First-principles data

VASP (PBEsol with hybrid band edges) predicts that WSe2, doped with 10^19.7 cm⁻³ Nb, grown at 675 °C with anion share 0.6 and 10^−0.5 bar of hydrogen, annealed at 650 °C (remark: an upper limit) has a log10 of the compensating charge per cm³ of 12.
r2SCAN meta-GGA gives ZnPdCl₄ in C2/c a net magnetic moment of 0.0 μB/atom.
HSE06@PBE gives LiHS in Pmc2₁ (uniaxial strain ∥ [010]: -3%) a calculated band gap of 4.6 eV.
optB86b-vdW predicts that GeBr₂ in Pmn2₁ has a formation energy of -0.6 eV/atom.
DFT (PBE) predicts that Ti₄HfCN₄ in R3m has a formation energy of -1.6 eV/atom.
DFT (PBE) gives PdTe2 in P-3m1 (+2.4% biaxial strain in the (0001) plane) a lowest optical phonon at the zone centre (negative if imaginary) of 69.31 cm⁻¹.
optB86b-vdW predicts that HgBr in I4/mmm has a net magnetic moment of 0.0 μB/atom.
PET-OMAD-S (machine-learned potential) gives ScTaC₂ in Imma a shear modulus (Hill average) of 172.0 GPa, a Young's modulus (Hill average) of 414.3 GPa, a highest zone-centre vibration of the computed cell of 705.5 cm⁻¹ and an energy relative to the R-3m order of 23.37 meV/atom.
r2SCAN meta-GGA predicts that FePS in P2₁/c has a net magnetic moment of 0.0 μB/atom.
r2SCAN+rVV10 predicts that LiIrSe₂ in P3̄m1 has a density of 8.32 g/cm³, an energy above competing phases of 19 meV/atom and a cohesive energy of 4.40 eV/atom.
r2SCAN+rVV10 gives Sn(OH)Cl in C2/m a volume of 17 Å³/atom.
Experiment gives ZnO (P63mc) at ambient pressure a highest zone-centre phonon of 551.7 cm⁻¹ (single crystal, 10 K, inelastic neutron scattering). DFT (PBEsol) predicts that ZnO (5 GPa) (remark: without LO-TO splitting) has a highest zone-center phonon frequency of 556 cm-1.
MACE-MPA-0+D3(BJ) (machine-learned potential) gives a 2D form of Hf₂TiS₆ in C2/m (layer count 2) a cleavage energy of 0.4 J/m2.
When Ti (P63/mmc) is measured, the volume is 17.64 Å³/atom (diffraction). PET-OMAD-S (machine-learned potential) predicts that fcc Ti has a volume of 17 Å³/atom.
DFT (PBEsol) gives BN in F-43m (-1% biaxial strain in the (111) plane) a mean electron effective mass of 0.38 m_e.
PET-MAD, anharmonic (SCPH), on a structure that the potential relaxed and DFT didn't predicts that PbZrF₈ in P4̄ (temperature: 300) has a lowest static frequency in the superlattice at 300 K by SCPH in a learned potential of 60 cm⁻¹, a static frequency of the softest mode that doubles the cell at 300 K by SCPH in a learned potential of 62 cm⁻¹, an anharmonicity σ at 300 K by SCPH in a learned potential of 0.28, a vibrational free energy at 300 K by SCPH in a learned potential of 21.6 meV per atom and a temperature from which it is stable by SCPH in a learned potential of 0.0 K.